chalcopyrite cadmium silicon arsenide by HSE06+D3 → magnetic moment 0.00 μB per atom
orthorhombic TaWMo2 (Imm2) by r2SCAN → orbital-resolved DOS at EF for Ta 5d (eV⁻¹ per Ta atom) 0.30, orbital-resolved DOS at EF for W 5d (eV⁻¹ per W atom) 0.32, orbital-resolved DOS at EF for Mo 4d (eV⁻¹ per Mo atom) 0.32
cubic Co2TaSn (Fm-3m) by r2SCAN → ΔHf -0.10 eV per atom
monoclinic Sr2Hf3O8 (C2/m), CB electrons by r2SCAN + spin-orbit coupling → maximum PF/τ at room temperature 11 ×10¹⁰ W/(m K² s), maximum PF/τ at 600 K 28 ×10¹⁰ W/(m K² s), maximum PF/τ at 900 K 45 ×10¹⁰ W/(m K² s)
Bi2OS2(001) on an AlInN2(100) [wurtzite (11-20)] substrate by r2SCAN+rVV10 → work of separation 1.53 J/m2, minimum interfacial distance 2.30 Å, interfacial dipole energy -0.22 eV
tetragonal In2TeSe4 (I4/m), Se-on-In antisite (Se_{In}), under the most favorable growth conditions for the defect by r2SCAN+rVV10 with HSE06 band edges (remark: further charges may be stable) → ΔEf(q = +1) with the Fermi energy at the VBM 0.78 eV, ΔEf(q = 0) with the Fermi energy at the VBM 1.49 eV, ΔEf(q = -1) with the Fermi energy at the VBM 2.29 eV
cubic gallium fluoride (GaF3) (Fd-3m) by HSE06 → calculated minimum vertical gap between the valence and conduction bands 8.09 eV, calculated energy gap including spin-orbit interaction 7.93 eV; vs experimental value: GaF3 (R-3c): band gap = 9.8 eV; GaF3 (rhombohedral, R-3c): band gap = 9.6 eV
orthorhombic CuTaS3 (Pnma) by r2SCAN → calculated minimum vertical gap between the valence and conduction bands 0.64 eV, calculated energy gap including spin-orbit interaction 0.61 eV; vs experimental value: optical gap = 1.0 eV (roughly, at an unstated temperature, by diffuse reflectance, on a powder), band gap = 1.24 eV (photoluminescence)
Gd2Pd2Cd (P4/mbm) by r2SCAN → Gd 5d orbital occupancy per atom 2.2, Gd 5d-band center vs. EF (occupied states) -2.29 eV, Gd 4f orbital occupancy per atom 7.1, Gd 4f-band center vs. EF (occupied states) -5.50 eV, Pd 4d orbital occupancy per atom 9.3, Pd 4d-band center vs. EF (occupied states) -3.39 eV
monoclinic Y3HfInAlSi4 (Pm) by r2SCAN → density 5.80 g/cm3, energy above the convex hull of competing phases 92 meV atom⁻¹, E_coh 5.00 eV per atom, density of states at the Fermi level 0.37 per eV per atom
tetragonal Al2GeSe (I-42d), Ho at the Al position (Ho_{Al}) by r2SCAN with HSE06 band edges → unpaired electron count excluding 4f shells at charge +2 0.00, unpaired electron count excluding 4f shells at charge +1 1, unpaired electron count excluding 4f shells at charge 0 0.00
hexagonal LaNi2Rh3 (P6/mmm) by r2SCAN → density 9.78 g/cm3, energy above the convex hull of competing phases 6 meV atom⁻¹, E_coh 5.29 eV per atom, density of states at the Fermi level 0.94 per eV per atom
monoclinic calcium pyroborate (Ca2B2O5) (P21/c), T = 300 K by r2SCAN → lattice thermal conductivity 3.7 W/(m·K), lattice thermal conductivity κl in the absence of isotopic disorder 3.8 W/(m·K), polycrystalline lattice thermal conductivity (100 nm grain size) 3.0 W/(m·K), lattice contribution to the thermal diffusivity 1.7 mm²/s, volumetric specific heat at constant volume 2.22 MJ/(m³ K), heat-capacity-weighted mean anharmonic linewidth relative to frequency (%) 2.1
Te2O5 (P21) by r2SCAN → Kurtz–Perry effective second-harmonic generation coefficient dKP 15.2 pm/V, largest second-harmonic generation d coefficient for all-parallel polarisations 26.8 pm/V, Miller's delta 0.433 pm/V
NbCoNiCu (Pmmm) by r2SCAN → average DOS within approximately ±0.2 eV of the Fermi level 1.208 states/eV per atom, mean Fermi velocity ⟨vF⟩ 2.212 10⁵ m/s, G_VRH 51.84 GPa, E_VRH 143.8 GPa, Poisson's ratio νH in the Hill approximation 0.387, polycrystalline longitudinal sound velocity 5.531 km s⁻¹
HfTiMnIn (P4mm) by r2SCAN (remark: metallic, and in good metals electrons carry most of the heat) → B/G 1.89, P-wave velocity VP 4.20 km s⁻¹, vt 2.34 km s⁻¹, Debye sound velocity vD 2.60 km s⁻¹, Debye characteristic temperature 295 K, glass limit of κ_lat 0.72 W/(m·K)
cubic In7RhGeO8 (F-43m), holes by r2SCAN + spin-orbit coupling (remark: The undoped crystal's own electrons and holes change the coefficient by 10 μV/K or more up to 10¹⁹ per cm³ at 900 K, and the second set's often at heavier doping and lower temperature too. Those values hang on the gap, and on giving electrons and holes the same relaxation time. r2SCAN usually makes a gap too narrow. HSE06 gives these bands a gap of 1.66 eV; The holes are so heavy that they may hop rather than move in bands, which the calculation assumes) → Seebeck coefficient S at T = 900 K and doping concentration 1e+18 cm⁻³ 4 μV/K, Seebeck coefficient S at T = 900 K and doping concentration 1e+19 cm⁻³ 662 μV/K, Seebeck coefficient S at T = 900 K and doping concentration 1e+20 cm⁻³ 485 μV/K, Seebeck coefficient S at T = 900 K and doping concentration 1e+21 cm⁻³ 284 μV/K
monoclinic La4Ir2Pd (C2/m) by r2SCAN → orbital-resolved DOS at EF for La 5d (eV⁻¹ per La atom) 0.87, orbital-resolved DOS at EF for La 4f (eV⁻¹ per La atom) 0.082, orbital-resolved DOS at EF for Ir 5d (eV⁻¹ per Ir atom) 0.17, orbital-resolved DOS at EF for Pd 4d (eV⁻¹ per Pd atom) 0.12
tetragonal Ti4PdAl5 (P4/mmm) by r2SCAN → N(EF) 0.64 per eV per atom
tetragonal Li2BeGeSe4 (I-4) by r2SCAN shifted to the HSE06 gap → refractive index perpendicular to the c axis at 589 nm 2.48, refractive index for 589 nm light polarised parallel to the c-axis 2.53
tetragonal Sc4SiSe3 (I4/mmm) by r2SCAN → C_abs/V of a small sphere in water (400–700 nm) 17 μm²/μm³, C_abs/V of a small sphere in water (700–1350 nm) 14 μm²/μm³
orthorhombic ZrPtSb (Pnma) by PET-OMat-S (machine-learned potential) → K0 143 GPa
cubic VIrBe4 (F-43m), start: r²SCAN by G0W0 from r2SCAN → τe at 2 eV (G₀W₀) 2.41 fs, electron λ_inel (2 eV, G₀W₀) 1.0 nm, τh at 2 eV (G₀W₀) 10.2 fs, G0W0 hole inelastic mean free path at 2 eV 2.4 nm, electron λ_inel (5 eV, G₀W₀) 0.8 nm, ratio of majority-spin to minority-spin electron inelastic mean free paths at 2 eV (G0W0) 2.4
CuCrF6 (R-3) by HSE06 → largest magnitude of the magnetisation integrated over one Cr-centred atomic sphere 2.31 μB, largest magnitude of the magnetisation integrated over one Cu-centred atomic sphere 1.26 μB